At the r²SCAN level, CsLi2F3 (I4/mmm) shows a ρ_calc of 4.199 g/cm³, a mean NN distance of 2.129 Å and a mean separation ⟨d⟩ between lithium and its 5 closest neighbors of 2.055 Å.
At the r²SCAN level, Pt12Zn3Mn (Im-3m) shows a ρ_calc of 18.16 g/cm³, a mean NN distance of 2.753 Å, a unit-cell edge length a of 7.797 Å and an average distance from the Zn site to its 12 nearest neighbors of 2.755 Å.
According to PBEsol, Ag4EuSb2 (R-3m) has a ρ_calc of 9.133 g/cm³, a mean NN distance of 2.848 Å, a unit-cell edge length a of 4.651 Å, a unit cell dimension c of 24.08 Å and an average distance from the Eu site to its 14 nearest neighbors of 3.430 Å. When it is measured, a = 4.719, c = 24.661 Å (trigonal CaCu4P2-type, single crystal, 300 K, hexagonal setting, powder XRD).
According to r²SCAN+rVV10, a-In2O3-ZnO (48.1 mol% In2O3, balance ZnO) (remark: a learned potential made the glass) has a volumetric mass density of 6.551 g/cm³, a Young's modulus of 99.627 GPa, a ⟨CN_cation⟩ of 5.143, an average bond length d_avg of 2.111 Å and a formation energy E_f of -1.699 eV per atom.
At the r²SCAN+rVV10 level, LiGeSbTe3 (P3m1) shows a ρ_calc of 5.85 g/cm³, a formation energy with respect to competing phases of 34 meV/atom and a crystal binding energy relative to isolated atoms of 3.00 eV per atom.
According to r²SCAN+rVV10, a-HfO2-Al2O3-SiO2 (molar ratio 70.1:13:16.9) (remark: a learned potential made the glass) has a volumetric mass density of 7.177 g/cm³, a Young's modulus of 132.723 GPa, a ⟨CN_cation⟩ of 5.495, an average bond length d_avg of 1.992 Å and a formation energy E_f of -3.486 eV per atom.
At the r²SCAN level, Y2SnGe (C2/m) (4 + 4 superlattice) shows a ρ_calc of 6.102 g/cm³, a mean NN distance of 2.903 Å, a unit-cell edge length a of 11.10 Å, a cell length b of 4.385 Å, a unit cell dimension c of 16.51 Å and an angle between the a and c axes of the conventional cell of 90.14 deg.
At the r²SCAN+rVV10 level, a-SiO2-CaO-ZrO2 (molar ratio 58:33:9) (remark: a learned potential made the glass) shows a density d of 2.97 g/cm³.
At the r²SCAN level, TbCoB (P4/nmm) shows a ρ_calc of 8.00 g/cm³, a formation energy with respect to competing phases of -22 meV/atom and a density of states at the Fermi level of 0.48 per eV per atom.
At the r²SCAN+rVV10 level, InCd2AgS4 (Pmn2_1) shows a ρ_calc of 4.85 g/cm³, a formation energy with respect to competing phases of 4 meV/atom and a crystal binding energy relative to isolated atoms of 3.27 eV per atom.
At the r²SCAN+rVV10 level, a-ZrO2-HfO2-Ta2O5-TiO2 (molar ratio 35:31.6:13:20.3) (remark: a learned potential made the glass) shows a density d of 6.89 g/cm³.
At the r²SCAN+rVV10 level, Ca6PdSb2 (P-62m) shows a ρ_calc of 3.67 g/cm³.
According to a learned potential, a-SiO2-SrO (molar ratio 81:19) has a volumetric mass density of 2.669 g/cm³, an atomic density (N) of 66.055 atoms/nm³ and a ⟨CN_cation⟩ of 4.497.
According to r²SCAN+rVV10, a-SnO2-In2O3-SiO2 (molar ratio 85.2:9.3:5.5) (remark: a learned potential made the glass) has a density d of 6.40 g/cm³.
At the r²SCAN level, CuMgInTe3 (I-42d) shows a ρ_calc of 5.15 g/cm³, a formation energy with respect to competing phases of 16 meV/atom and a crystal binding energy relative to isolated atoms of 3.05 eV per atom.
According to r²SCAN, Ag2NbO6P (C2/m) has a ρ_calc of 5.43 g/cm³.
At the r²SCAN+rVV10 level, Ti4AlGe2AsO16 (Cmmm) shows a ρ_calc of 4.93 g/cm³, a formation energy with respect to competing phases of 16 meV/atom and a crystal binding energy relative to isolated atoms of 6.05 eV per atom.
At the r²SCAN+rVV10 level, a-Se60As22In18 (remark: a learned potential made the glass) shows a density d of 4.91 g/cm³.
At the r²SCAN+rVV10 level, Li3Al3Sb4 (P-42m) shows a ρ_calc of 3.97 g/cm³, a formation energy with respect to competing phases of 90 meV/atom and a crystal binding energy relative to isolated atoms of 3.08 eV per atom.
According to r²SCAN, GaLaN2 (I-42d) has a ρ_calc of 6.77 g/cm³, a formation energy with respect to competing phases of 146 meV/atom and a crystal binding energy relative to isolated atoms of 5.05 eV per atom.
At the r²SCAN+U level, Ti3O5 (Cm) shows a ρ_calc of 3.92 g/cm³ and a formation energy with respect to competing phases of -8 meV/atom. When Ti3O5 (C2/m) is measured, the density is 4.24 g/cm³ (298 K).
At the r²SCAN level, Pt4Ge (P-4m2) shows a ρ_calc of 17.82 g/cm³, a formation energy with respect to competing phases of 144 meV/atom, a crystal binding energy relative to isolated atoms of 5.43 eV per atom and a density of states at the Fermi level of 1.10 per eV per atom.
According to r²SCAN, Ti6SiN4 (Cmcm) has a ρ_calc of 5.05 g/cm³, a formation energy with respect to competing phases of 35 meV/atom, a crystal binding energy relative to isolated atoms of 6.34 eV per atom and a density of states at the Fermi level of 0.54 per eV per atom.
At the r²SCAN+rVV10 level, NpTl4O5 (I4/m) shows a ρ_calc of 10.05 g/cm³, a formation energy with respect to competing phases of -40 meV/atom and a crystal binding energy relative to isolated atoms of 4.60 eV per atom.
According to r²SCAN, PbTi2C MAX phase has a ρ_calc of 8.39 g/cm³, a formation energy with respect to competing phases of -33 meV/atom, a crystal binding energy relative to isolated atoms of 5.63 eV per atom and a density of states at the Fermi level of 0.51 per eV per atom. Measurements on it find a density of 8.55 g/cm³ (theoretical density from lattice parameters).
At the r²SCAN level, CoBa4S5 (P4/mmm) shows a ρ_calc of 3.78 g/cm³, a formation energy with respect to competing phases of 297 meV/atom and a crystal binding energy relative to isolated atoms of 4.51 eV per atom.
According to r²SCAN, Al2IrRhMn2Ti2 (P-4m2) has a ρ_calc of 8.33 g/cm³.
At the r²SCAN+U+rVV10 level, V3OF11 (P1) shows a ρ_calc of 3.45 g/cm³.
According to r²SCAN, Ag2AuSn (P3m1) has a ρ_calc of 11.28 g/cm³, a mean NN distance of 2.905 Å, a unit-cell edge length a of 3.074 Å, a unit cell dimension c of 9.558 Å and an average distance from the Au site to its 12 nearest neighbors of 3.014 Å.
At the r²SCAN level, Heusler InCu2Lu (Fm-3m) shows a ρ_calc of 10.12 g/cm³, a mean NN distance of 2.811 Å, a unit-cell edge length a of 6.492 Å and an average distance from the Cu site to its 8 nearest neighbors of 2.811 Å. When InCu2Lu (Fm-3m) is measured, a = 6.509 Å (diffraction).
According to r²SCAN, W62Ta27Ni11 metallic glass (remark: a learned potential made the glass; some cells are partly ordered) has a density d of 17.2 g/cm³.
According to r²SCAN, Zr3Ge2 (P4/mbm) has a ρ_calc of 7.14 g/cm³, a formation energy with respect to competing phases of -3 meV/atom, a crystal binding energy relative to isolated atoms of 5.86 eV per atom and a density of states at the Fermi level of 0.76 per eV per atom.